First-principles data

rhombohedral NaBrF2 [R-3m], at 15 GPa by HSE06 => volume change -24.25 %
orthorhombic SrPdZn2In [Imm2] by r2SCAN => room-temperature resistivity 22.8 μΩ cm
orthorhombic La2NiN3 [Immm] by r2SCAN => magnitude of the Ni quadrupole coupling constant 35.9 MHz, highest ν_NQR(Ni) 18.9 MHz
tetragonal Hg3BeS4 [I-42m] by r²SCAN+rVV10 => density 6.95 g/cc, decomposition energy ΔE_d (compound minus competing phases) 52 meV atom⁻¹, cohesive energy of the solid 2.74 eV atom⁻¹
orthorhombic BaB2S6 [Cmce], at 300 K by r2SCAN => ω at 50% κ_ph accumulation 52 cm^-1, ω at 90% κ_ph accumulation 224 cm^-1
Cs2MgZnAs2 [Ibam] by r²SCAN+rVV10 => magnitude of the Mg quadrupole coupling constant 3.21 MHz, highest ν_NQR(Mg) 0.905 MHz, principal EFG component V_zz at the Zn site -0.88 ×10²¹ V/m², (V_xx − V_yy)/V_zz at the Zn site 0.54, magnitude of the Zn quadrupole coupling constant 2.60 MHz, highest ν_NQR(Zn) 0.742 MHz
hexagonal BaCuSi [P63/mmc] by r2SCAN => DOS within ~0.2 eV of E_F 0.647 states/eV per atom
triclinic C11H19N3O6 [P-1] by r²SCAN+rVV10 shifted to the HSE06 gap => refractive index at 589 nm in a direction 11° from the b axis 1.51, refractive index at 589 nm nearly normal to the ab plane 1.74, refractive index n at 29° from [100] (λ = 589 nm) 1.77
scheelite-type BaMoO4 (001) [I41/a], 6.3 Å film by r2SCAN => surface EA 2.55 eV
a-(SnO2)0.59(ZnO)0.317(Al2O3)0.093 by r²SCAN with HSE06's shift (remark: a learned potential made the glass) => computed Tauc gap 2.621 eV, n at 633 nm 1.996
orthorhombic ordered SrSe0.25Te0.75 [Cmmm], +1.2% uniaxial strain along [100] by r2SCAN => harmonic average of the effective mass of holes over crystal directions 0.425 m_e, E(ε) − E(0) 0.770 meV atom⁻¹, uniaxial stress (+ tensile, − compressive) 0.615 GPa
ZrIrSb [F-43m], at 300 K by r2SCAN => frequency ω at which the normalized cumulative κ_L of 100 nm grains reaches 50% 96 cm^-1, frequency ω at which the normalized cumulative κ_L of 100 nm grains reaches 90% 160 cm^-1
tungsten trioxide (001) with a NdCd (100) overlayer by r²SCAN+rVV10 with HSE06 band edges (remark: this method failed a lab check: a barrier's change between two metals on one substrate; 4f levels left out) => E_c − E_F at the interface -1.00 eV, E_F − E_v at the interface 2.66 eV
trigonal GdPdSbO6 [P312] by r2SCAN => Gd magnetic moment 6.87 Bohr magnetons
monoclinic Ba2Cu(PO4)2 [C2/m] by r2SCAN => energy separation to the next valence band of the same spin 0.32 eV
orthorhombic SrB5O7F3 [Cmc21] by r2SCAN => mean net atomic charge of Sr from Bader analysis 1.73 e, mean net atomic charge of B from Bader analysis 2.45 e, mean net atomic charge of O from Bader analysis -1.63 e, mean net atomic charge of F from Bader analysis -0.86 e
monoclinic CsNaAgH3 [P21/m] by HSE06 => computed min. direct gap 3.05 eV, computed band gap with SOC 2.93 eV
Ba3Al3As5 [R-3c], Al vacancy, site 18e at 0.27 0 0.25 by r²SCAN+rVV10 with HSE06 band edges (remark: further charges may be stable) => number of unpaired spins in charge state +2 1, number of unpaired spins in charge state +1 0.00, number of unpaired spins in charge state -1 0.00, number of unpaired spins in charge state -3 0.00
orthorhombic Nd2PtSi3 [Fmmm] by PBEsol (remark: 4f moments left out) => total magnetic moment per atom 0.00 Bohr magnetons per atom
trigonal Rb2ZrAs2S6 [P-3] by r²SCAN+rVV10 => principal EFG component V_zz at the Rb site -1.75 ×10²¹ V/m², (V_xx − V_yy)/V_zz at the Rb site 0.00, magnitude of the Rb quadrupole coupling constant 5.66 MHz, highest ν_NQR(Rb) 2.83 MHz, principal EFG component V_zz at the Zr site -0.79 ×10²¹ V/m², (V_xx − V_yy)/V_zz at the Zr site 0.00
pyrite-type GeN2, n-type carriers by r²SCAN + SOC => Seebeck coefficient (1e+18 cm⁻³ doping, 900 K) -744 μV/K, Seebeck coefficient (1e+19 cm⁻³ doping, 900 K) -545 μV/K, Seebeck coefficient (1e+20 cm⁻³ doping, 900 K) -349 μV/K, Seebeck coefficient (1e+21 cm⁻³ doping, 900 K) -167 μV/K
rhombohedral CsIO3 [R3m], on the r2SCAN structure by HSE06 with spin-orbit coupling => computed min. direct gap 4.10 eV; vs experiment: band gap 4.2 eV (powder)
tetragonal VMoO5 [P4/n] by BEEF-vdW => cell volume per atom 15.4 Å^3/atom; vs experiment: volume 13.30 Å³/atom (diffraction)
Sr11Cd6Sb12 [C2/m] by r²SCAN+rVV10 shifted to the HSE06 gap => refractive index at 589 nm at 6° to the c axis 4.07, index of refraction at 589 nm approximately perpendicular to the bc-plane 4.16, refractive index n_b at 589 nm 4.28
orthorhombic V5Sn [Cmmm] by r2SCAN => density of states at the Fermi level 0.92 per eV per atom
tetragonal AuInSe2 [P42/m], at 300 K by r²SCAN+rVV10 => κ_lat 1.1 W m-1 K-1, monoisotopic lattice thermal conductivity 1.1 W m-1 K-1, lattice thermal conductivity of a polycrystal with 100 nm grains 0.91 W m-1 K-1, phonon thermal diffusivity 0.83 mm²/s, volumetric heat capacity at constant volume 1.32 MJ/(m³ K), mode-heat-capacity-weighted average anharmonic linewidth as a percentage of frequency 3.7
Fe2Co3NiGaSi [R3m] by r2SCAN => shear modulus 92 GPa, Young's modulus E 238 GPa
tetragonal Ti4Ga2AlGe5 [I-4m2] by r2SCAN => enthalpy of formation -0.45 eV atom⁻¹
InS [R3m] by HSE06 => computed electronic band gap 1.65 eV; vs experiment: InS (Pnnm): band gap 1.9 eV (single crystal, 300 K, optical measurements)
Gd3InO6 [Cmc21], at 300 K by r2SCAN => cubic anharmonicity of the forces at classical thermal amplitudes as a percentage of the harmonic term 17, four-phonon share of heat-carrying phonon scattering in per cent 7, coherence contribution to lattice thermal conductivity in percent 9
tetragonal Zn2SnO4 [I41/amd], at 9 GPa by r2SCAN => lowest zone-center optical phonon frequency (negative if imaginary) -100.2 cm^-1, orientationally averaged electronic relative permittivity ε_r,∞ 4.744, n_avg (long-wavelength limit, mean over directions) 2.178; vs experiment: Zn2SnO4 (Fd-3m): electronic permittivity 4.06 (film, optical reflectance); Zn2SnO4 (Fd-3m) at ambient pressure: refractive index 2
tetragonal LaYIr2P2O2 [P4mm] by r2SCAN => Fermi-level DOS projected onto La 5d orbitals (per eV per La atom) 0.16, Fermi-level DOS projected onto La 4f orbitals (per eV per La atom) 0.068, Fermi-level DOS projected onto Y 4d orbitals (per eV per Y atom) 0.12, Fermi-level DOS projected onto Ir 5d orbitals (per eV per Ir atom) 0.29, Fermi-level DOS projected onto P 3p orbitals (per eV per P atom) 0.30, Fermi-level DOS projected onto O 2p orbitals (per eV per O atom) 0.032